DFT results

r²SCAN gives WGe₂ (#139) a calculated energy gap including spin-orbit interaction of 0.00 eV.
r²SCAN predicts that NaNp₂F₈ (#2) has a calculated energy gap including spin-orbit interaction of 0.00 eV.
r²SCAN gives Li3U2PuS6 (C2/m) a calculated energy gap including spin-orbit interaction of 0.00 eV.
HSE06 predicts that Ba₂InSb₂ (#36) has a calculated energy gap including spin-orbit interaction of 0.00 eV.
HSE06 gives Ta2Te3 (C2/m) a calculated energy gap including spin-orbit interaction of 0.00 eV.
r²SCAN gives Cu₄Au₃Al (#123) a calculated energy gap including spin-orbit interaction of 0.00 eV.
r²SCAN predicts that K₄IO₆ (#167) has a calculated energy gap including spin-orbit interaction of 0.00 eV.
r²SCAN gives MnNi₉Sb₂ (#123) a calculated energy gap including spin-orbit interaction of 0.00 eV.
r²SCAN predicts that CaY3Pt8 (P3m1) has a calculated energy gap including spin-orbit interaction of 0.00 eV.
r²SCAN predicts that Sr8Sn2Ge (C2/m) has a calculated energy gap including spin-orbit interaction of 0.00 eV.
r²SCAN gives Ba₆Au₂N (#14) a calculated energy gap including spin-orbit interaction of 0.00 eV.
r²SCAN gives Mn₂CoSb (#44) a calculated energy gap including spin-orbit interaction of 0.00 eV.
r²SCAN gives Ni10SnP3 (P-3m1) a calculated energy gap including spin-orbit interaction of 0.00 eV.
r²SCAN predicts that Pt₅Ag₆ (#12) has a calculated energy gap including spin-orbit interaction of 0.00 eV.
r²SCAN predicts that YbCo₂Ge₂ (#139) has a calculated energy gap including spin-orbit interaction of 0.00 eV.
HSE06 predicts that a random alloy of GaP0.5As0.5 (P63mc) has a calculated energy gap including spin-orbit interaction of 1.70 eV. In experiments on undoped GaP0.5As0.5 (alloy, F-43m), the band gap is 2.0 eV (300 K).
r²SCAN gives CaAu10Bi (Pmmm) a calculated energy gap including spin-orbit interaction of 0.00 eV.
HSE06 predicts that BaAuTe2 (I-42d) has a calculated energy gap including spin-orbit interaction of 0.00 eV.
HSE06 predicts that a configurationally random alloy of Ba₂LaNb₀.₅Bi₀.₅O₆ (#12) has a calculated energy gap including spin-orbit interaction of 3.86 eV.
HSE06 gives a configurationally random alloy of ZnSn₀.₆₂₅Si₀.₃₇₅As₂ (#122) a calculated energy gap including spin-orbit interaction of 1.12 eV.
HSEsol gives Cs₁₀NbAsS₈Cl₄ (#44) a calculated energy gap including spin-orbit interaction of 3.55 eV, a crystal density of 3.35 g/cm3 and a decomposition energy (negative if stable) of 51 meV/atom.
r²SCAN gives CaPdPtGa₅ (#44) a calculated energy gap including spin-orbit interaction of 0.00 eV.
HSE06 (with r²SCAN's spin-orbit coupling added) predicts that chalcopyrite CdSiAs₂ (#122) (gap: HSE06, wavelength: 589, thickness: 500) has a calculated energy gap including spin-orbit interaction of 1.40 eV and a calculated offset of the smallest direct gap above the band gap in the presence of spin-orbit interaction of 0.00 eV. In the lab, it shows a band gap of 1.55 eV (chalcopyrite, at Γ).
r²SCAN predicts that ErAuSn (#186) (remark: 4f levels left out) has a calculated energy gap including spin-orbit interaction of 0.00 eV.